Calculated properties

DFT-PBEsol run on Ag2CdSiSeTe3 (Cm) finished: frequency of the lowest Γ-point optical mode (negative values denote imaginary frequencies) = 27.38 cm⁻¹
DFT-r2SCAN run on E-phase TiNiSi finished: shortest Ni–Si distance = 2.29 angstrom, shortest Ti–Si distance = 2.57 angstrom
DFT-HSE06 run on Cr3V(PO4)6 (P1) finished: clamped-ion dielectric permittivity ε(∞) = 5.30, RI = 2.30, Δn = 0.219, sub-gap reflectivity R = 0.156, electronic polarizability = 58.8 Å³ per formula unit
DFT-r2SCAN run on LaRuRhGa2 (I-4m2) finished: N(E_F) = 0.33 per eV per atom
r2SCAN+rVV10 run on wurtzite MgTe finished: energy separation between the two highest valence bands = 0.00 eV
r2SCAN+rVV10 run on Rb3CrNp3Se8 (R-3m) finished: magnetic moment = 0.93 μB/atom
DFT-r2SCAN run on NbMoO4 (I-4m2) finished: electronic density of states near the Fermi level (within about 0.4 eV) = 0.268 states/eV per atom
DFT-r2SCAN run on Mg3Zr2Ga3 (Pmmm) finished: plasma frequency = 4.27 eV, v_F,rms = 6.35 ×10⁵ m/s, resistivity–mean free path product (ρλ) = 18.7 ×10⁻¹⁶ Ω m², plasma frequency along the direction where it is lowest = 3.60 eV, max. plasma freq. = 4.82 eV, resistivity–mean free path product along the best axis = 15.9 ×10⁻¹⁶ Ω m²
DFT-r2SCAN run on Sc3VNi12 (P4/mmm) finished: single-crystal elastic constant C11 = 258 GPa, single-crystal elastic constant C12 = 136 GPa, single-crystal elastic constant C13 = 136 GPa, single-crystal elastic constant C33 = 258 GPa, single-crystal elastic constant C44 = 110 GPa, single-crystal elastic constant C66 = 113 GPa
DFT-HSE06 run on MnNiSi (Cm) finished: electronic density of states near the Fermi level (within about 0.4 eV) = 0.306 states/eV per atom, spin polarisation of the electronic states near the Fermi level = 9.94 %, largest local spin magnetic moment μ_spin = 3.679 Bohr magnetons
r2SCAN+U run on NiFeNbO4F2 (Pm) finished: magnetic moment = 0.00 μB/atom
DFT-r2SCAN run on NiMn2Se4 (C2/m) finished: magnetic moment = 0.86 μB/atom
DFT-r2SCAN run on ScAg4In (F-43m) finished: formation energy = -0.14 eV/atom
DFT-HSE06 run on wurtzite BP finished: clamped-ion dielectric permittivity ε(∞) = 8.29, RI = 2.88, Δn = 0.078, sub-gap reflectivity R = 0.235, electronic polarizability = 3.95 Å³ per formula unit; vs lab value: BP (F-43m): refractive index = 2.98 (single crystal, Brewster angle at 778 nm); BP (zincblende, F-43m): electronic permittivity = 8.6
r2SCAN+rVV10 run on glassy In32.2Sn4.4Zn3.2O60.2 (remark: a learned potential made the glass) finished: mass density (ρ) = 6.78 g/cm³
DFT-r2SCAN run on RaTcO3 (P6_3/mmc) finished: formation energy = -2.33 eV/atom
GFN1-xTB (tight binding) run on anatase TiO2 (I4_1/amd), +1.5% uniaxial strain along [110] finished: E(ε) − E(0) = 1.319 meV/atom, applied uniaxial stress (σ > 0 for tension) = 2.768 GPa
DFT-r2SCAN run on Pr3Si2O7Cl3 (P2_1), at 300 K finished: phononic part of the thermal conductivity for heat flow along the crystallographic a axis = 1.7 W m⁻¹ K⁻¹, κ_L,b = 1.2 W m⁻¹ K⁻¹, lattice thermal conductivity along [001] = 1.5 W m⁻¹ K⁻¹
DFT-r2SCAN run on MgPd2Ga (Cmcm) finished: unscreened Drude ħω_p = 7.13 eV, minimum unscreened plasma energy over polarizations = 6.90 eV, lowest plasmon energy ħω_pl = 12.57 eV, Q_LSP (−ε′/ε″) at 633 nm = 1.7, total solar absorptance of an opaque surface = 26 %, visible light transmittance of a 10 nm film = 56 %
r2SCAN+U run on Ce2NBr3 (I4_1/a) finished: formation energy = -2.21 eV/atom
PET-OMat-S (machine-learned potential) run on perovskite KZnF3, -1.2% biaxial strain in the (110) plane finished: mean atomic volume = 13.9 Å3/atom; vs lab value: unstrained KZnF3 (Pm-3m): volume = 13.29 Å³/atom (diffraction)
DFT-r2SCAN run on Sc2SiO5 (I4_1/amd) finished: hole effective mass m_h* in the (001) plane = 1.9 mₑ, m_h* along c = 2.5 mₑ
r2SCAN+rVV10 run on Ba2Ga2As2P (C2/m) finished: EFG tensor eigenvalue V_zz for Ba = 9.92 ×10²¹ V/m², η_Q(Ba) = 0.61, abs(C_Q) for Ba = 56.6 MHz, highest pure quadrupole resonance frequency of barium = 30.0 MHz, EFG tensor eigenvalue V_zz for Ga = -2.42 ×10²¹ V/m², η_Q(Ga) = 0.00
DFT-r2SCAN run on K5IrO6 (C2/m) finished: spacing between the uppermost valence band and the next one of like spin = 0.00 eV